Simulation summary

Hf [Fm-3m]
functional: DFT-PBEsol
mean linear thermal expansion coefficient at 300 K: 7.638 10⁻⁶/K
mean Grüneisen parameter at 300 K: 1.257
heat capacity at constant pressure at 300 K: 25.77 J/(mol K)
entropy at 298.15 K: 48.19 J/(mol K)
measured: Hf (P63/mmc): Grüneisen parameter = 1; Hf (hcp, P63/mmc): heat capacity = 25.7 J/(mol K) (298 K, commercially pure, 0.2-3% Zr); Hf (α (hcp), P63/mmc): linear thermal expansion coefficient = 5.9 10⁻⁶/K (273 to 873 K, isotropic average); Hf (α hexagonal, P63/mmc): standard entropy = 43.6 J/(mol K)

GaBNP [P3m1]
functional: DFT-PBEsol
entropy at 298.15 K: 55.72 J/(mol K)

LaSbBr6 [P3, #143]
functional: r²SCAN, harmonic
ratio of the lowest phonon gap's upper edge to its lower (1 if there is no gap) by r2SCAN: 1.14
zero-point energy by r2SCAN: 18.7 meV per atom
vibrational entropy at 298 K by r2SCAN: 384.8 J/(mol K)

TaVH4 [P4/mmm, #123], element: H
functional: PET-OMat, harmonic, on a structure that the potential relaxed and DFT didn't
ratio of the lowest phonon gap's upper edge to its lower (1 if there is no gap) by a learned potential: 4.58
zero-point energy by a learned potential: 165.7 meV per atom
vibrational entropy at 298 K by a learned potential: 72.0 J/(mol K)
mean frequency of H's vibrations by a learned potential: 1256 cm⁻¹
mean force constant of H by a learned potential: 94 N/m
root-mean-square displacement of H along one axis at 0 K by a learned potential: 0.1179 Å

Dy2Pd3Ga5 [Ibam, #72]
functional: r²SCAN, quasi-harmonic to first order, at constant pressure, with the electrons' part, if any
heat capacity at constant pressure at 300 K by r2SCAN: 247 J/(mol K)

zinc-blende gallium mononitride (GaN)
functional: PET-OMAD-S (machine-learned potential)
mean linear thermal expansion coefficient at 300 K: 4.079 10⁻⁶/K
mean Grüneisen parameter at 300 K: 0.842
heat capacity at constant pressure at 300 K: 35.94 J/(mol K)
entropy at 298.15 K: 33.62 J/(mol K)
measured: GaN (P63mc): heat capacity = 36 J/(mol K), standard entropy = 36.4 J/(mol K) (at 298 K, by low-temperature heat-capacity calorimetry); GaN (hexagonal, P63mc): linear thermal expansion coefficient = 5.59 10⁻⁶/K (used for in-plane mismatch)

Ir2GaGe [P21/m, #11]
functional: a learned potential, harmonic, on a structure that the potential relaxed and DFT didn't
ratio of the lowest phonon gap's upper edge to its lower (1 if there is no gap) by a learned potential: 1
zero-point energy by a learned potential: 31.4 meV per atom
vibrational entropy at 298 K by a learned potential: 132.0 J/(mol K)

NaMgF3 [R3c]
functional: a learned potential, harmonic, on a structure that the potential relaxed and DFT didn't
ratio of the lowest phonon gap's upper edge to its lower (1 if there is no gap) by a learned potential: 1
zero-point energy by a learned potential: 53.0 meV per atom
vibrational entropy at 298 K by a learned potential: 112.5 J/(mol K)

TiMoN2 [P-6m2, #187]
functional: PET-OMAD-S (machine-learned potential)
lowest optical phonon at the zone centre (negative if imaginary): 229.6 cm⁻¹
mean linear thermal expansion coefficient at 300 K: 5.618 10⁻⁶/K
thermal expansion coefficient across the c axis at 300 K: 5.460 10⁻⁶/K
thermal expansion coefficient along the c axis at 300 K: 5.934 10⁻⁶/K
mean Grüneisen parameter at 300 K: 1.591
heat capacity at constant pressure at 300 K: 73.28 J/(mol K)

Ca4HF8 [R-3m, #166]
functional: r²SCAN, harmonic, at constant volume
harmonic heat capacity at 298 K by r2SCAN: 274 J/(mol K)

Mo2P3 [P63/mmc]
functional: a learned potential, quasi-harmonic to first order, at constant pressure, on a structure that the potential relaxed and DFT didn't
heat capacity at constant pressure at 300 K by a learned potential: 104.0 J/(mol K)

ZnSO4 (zinc(II) sulfate) [I-4, #82]
functional: DFT-PBEsol
lowest optical phonon at the zone centre (negative if imaginary): 99.95 cm⁻¹
mean linear thermal expansion coefficient at 300 K: 7.361 10⁻⁶/K
mean Grüneisen parameter at 300 K: 0.209
heat capacity at constant pressure at 300 K: 99.24 J/(mol K)
entropy at 298.15 K: 122.34 J/(mol K)
measured: ZnSO4 (orthorhombic, Pnma): standard entropy = 110 J/(mol K); ZnSO4 (α, Pnma): heat capacity = 99.1 J/(mol K) (298.15 K)

LiLuS2 [R-3m, #166]
functional: PBEsol, quasi-harmonic to first order, at constant pressure
heat capacity at constant pressure at 300 K by PBEsol: 94.8 J/(mol K)

SrMg2Sb2 [C2/m]
functional: PET-OMAD-S (machine-learned potential)
mean linear thermal expansion coefficient at 300 K: 16.32 10⁻⁶/K
mean Grüneisen parameter at 300 K: 1.403
heat capacity at constant pressure at 300 K: 121.45 J/(mol K)
entropy at 298.15 K: 191.50 J/(mol K)

ordered Sc0.5Al0.5N [P3m1, #156]
functional: PET-OMAD-S (machine-learned potential)
lowest optical phonon at the zone centre (negative if imaginary): 199.3 cm⁻¹
mean linear thermal expansion coefficient at 300 K: 2.868 10⁻⁶/K
mean Grüneisen parameter at 300 K: 0.588
heat capacity at constant pressure at 300 K: 34.68 J/(mol K)
entropy at 298.15 K: 28.36 J/(mol K)

ordered Ba0.25Sr0.75 [Pm-3m, #221]
functional: PBEsol, quasi-harmonic to first order, at constant pressure, with the electrons' part, if any
heat capacity at constant pressure at 300 K by PBEsol: 26.1 J/(mol K)

MgAgSb (magnesium silver antimonide) [F-43m, #216]
functional: DFT-PBEsol
lowest optical phonon at the zone centre (negative if imaginary): 137.7 cm⁻¹
mean linear thermal expansion coefficient at 300 K: 16.17 10⁻⁶/K
mean Grüneisen parameter at 300 K: 1.844
heat capacity at constant pressure at 300 K: 74.28 J/(mol K)
entropy at 298.15 K: 118.89 J/(mol K)
measured: linear thermal expansion coefficient = 21 10⁻⁶/K (300 to 693 K, high-temperature powder X-ray diffraction)

TlRhSnBr6 [R3, #146]
functional: PBEsol, harmonic, at constant volume
harmonic heat capacity at 298 K by PBEsol: 217.8 J/(mol K)

BaSe3 (barium triselenide) [P-421m, #113]
functional: PET-OMAD-S (machine-learned potential)
lowest optical phonon at the zone centre (negative if imaginary): 57.44 cm⁻¹
mean linear thermal expansion coefficient at 300 K: 24.01 10⁻⁶/K
mean Grüneisen parameter at 300 K: 1.660
heat capacity at constant pressure at 300 K: 100.28 J/(mol K)
entropy at 298.15 K: 174.92 J/(mol K)

Al2AsP [R-3m]
functional: PET-OMAD-S (machine-learned potential)
entropy at 298.15 K: 120.36 J/(mol K)

ZnTe (zinc telluride) [R3m, #160]
functional: PET-OMAD-S (machine-learned potential)
mean linear thermal expansion coefficient at 300 K: 8.011 10⁻⁶/K
mean Grüneisen parameter at 300 K: 0.828
heat capacity at constant pressure at 300 K: 48.34 J/(mol K)
entropy at 298.15 K: 81.84 J/(mol K)
measured: ZnTe (F-43m): linear thermal expansion coefficient = 8.3 10⁻⁶/K, standard entropy = 78.2 J/(mol K) (298 K); ZnTe (cubic, F-43m): heat capacity = 51 J/(mol K) (300 K); ZnTe (zincblende, F-43m): Grüneisen parameter = 0.07 (low-temperature limit, from thermal expansion)

AgSn3SbTe5 [R3m, #160], temperature: 300
functional: PET-OMAD, anharmonic (SCPH), at 300 K (on a structure that the potential relaxed and DFT didn't)
volume at 300 K by SCPH in a learned potential: 29.88 Å³ per atom
vibrational entropy at 300 K by SCPH in a learned potential: 501 J/(mol K)

BaMg2P2 [I4/mmm], element: Ba
functional: a learned potential, harmonic, on a structure that the potential relaxed and DFT didn't
ratio of the lowest phonon gap's upper edge to its lower (1 if there is no gap) by a learned potential: 1
zero-point energy by a learned potential: 39.7 meV per atom
vibrational entropy at 298 K by a learned potential: 148.5 J/(mol K)
mean frequency of Ba's vibrations by a learned potential: 68 cm⁻¹
root-mean-square displacement of Ba along one axis at 298 K by a learned potential: 0.124 Å

NaCl-type strontium monosulfide (SrS), under 3 GPa
functional: DFT-PBEsol
mean linear thermal expansion coefficient at 300 K: 10.39 10⁻⁶/K
mean Grüneisen parameter at 300 K: 1.341
heat capacity at constant pressure at 300 K: 47.44 J/(mol K)
entropy at 298.15 K: 64.60 J/(mol K)
measured: SrS (Fm-3m) at ambient pressure: heat capacity = 49 J/(mol K), standard entropy = 16.3 cal/(mol K) (298.15 K, low-temperature calorimetry); SrS (rock salt, Fm-3m) at ambient pressure: linear thermal expansion coefficient = 14 10⁻⁶/K (298 K)

Li2Al2SeSCl4 [C2, #5]
functional: a learned potential, harmonic, on a structure that the potential relaxed and DFT didn't
ratio of the lowest phonon gap's upper edge to its lower (1 if there is no gap) by a learned potential: 1.2
zero-point energy by a learned potential: 44.3 meV per atom
vibrational entropy at 298 K by a learned potential: 291 J/(mol K)

rock-salt rubidium chloride (RbCl) [Fm-3m, #225]
functional: DFT-PBE
mean linear thermal expansion coefficient at 300 K: 41.91 10⁻⁶/K
mean Grüneisen parameter at 300 K: 1.645
heat capacity at constant pressure at 300 K: 52.16 J/(mol K)
entropy at 298.15 K: 98.36 J/(mol K)
measured: linear thermal expansion coefficient = 36.1 10⁻⁶/K (300 K), Grüneisen parameter = 1.57 (NaCl structure, 298 K, thermodynamic), heat capacity = 52.4 J/(mol K) (298.15 K, evaluated compilation), standard entropy = 95.9 J/(mol K) (298 K)

ordered Zr0.5Hf0.5N [R-3m, #166]
functional: PET-OMAD-S (machine-learned potential)
entropy at 298.15 K: 41.82 J/(mol K)

MoP (molybdenum monophosphide) [P-6m2, #187], under 8 GPa
functional: DFT-PBEsol
lowest optical phonon at the zone centre (negative if imaginary): 429.2 cm⁻¹
mean linear thermal expansion coefficient at 300 K: 4.381 10⁻⁶/K
thermal expansion coefficient across the c axis at 300 K: 4.298 10⁻⁶/K
thermal expansion coefficient along the c axis at 300 K: 4.546 10⁻⁶/K
mean Grüneisen parameter at 300 K: 1.391
heat capacity at constant pressure at 300 K: 41.94 J/(mol K)

InAl3P4 [P-43m]
functional: DFT-PBEsol
lowest optical phonon at the zone centre (negative if imaginary): 91.33 cm⁻¹
mean linear thermal expansion coefficient at 300 K: 3.284 10⁻⁶/K
mean Grüneisen parameter at 300 K: 0.493
heat capacity at constant pressure at 300 K: 169.60 J/(mol K)
entropy at 298.15 K: 191.52 J/(mol K)

YZrO2N [P63cm, #185]
functional: r²SCAN, harmonic
ratio of the lowest phonon gap's upper edge to its lower (1 if there is no gap) by r2SCAN: 1.03
zero-point energy by r2SCAN: 64.7 meV per atom
vibrational entropy at 298 K by r2SCAN: 94.0 J/(mol K)

Ba(SCN)2 [C2/m]
functional: a learned potential, harmonic, on a structure that the potential relaxed and DFT didn't
ratio of the lowest phonon gap's upper edge to its lower (1 if there is no gap) by a learned potential: 2.17
zero-point energy by a learned potential: 81.8 meV per atom
vibrational entropy at 298 K by a learned potential: 198.1 J/(mol K)

HoLuS3 [R3, #146]
functional: PBEsol, harmonic
ratio of the lowest phonon gap's upper edge to its lower (1 if there is no gap) by PBEsol: 1.06
zero-point energy by PBEsol: 33.8 meV per atom
vibrational entropy at 298 K by PBEsol: 165.0 J/(mol K)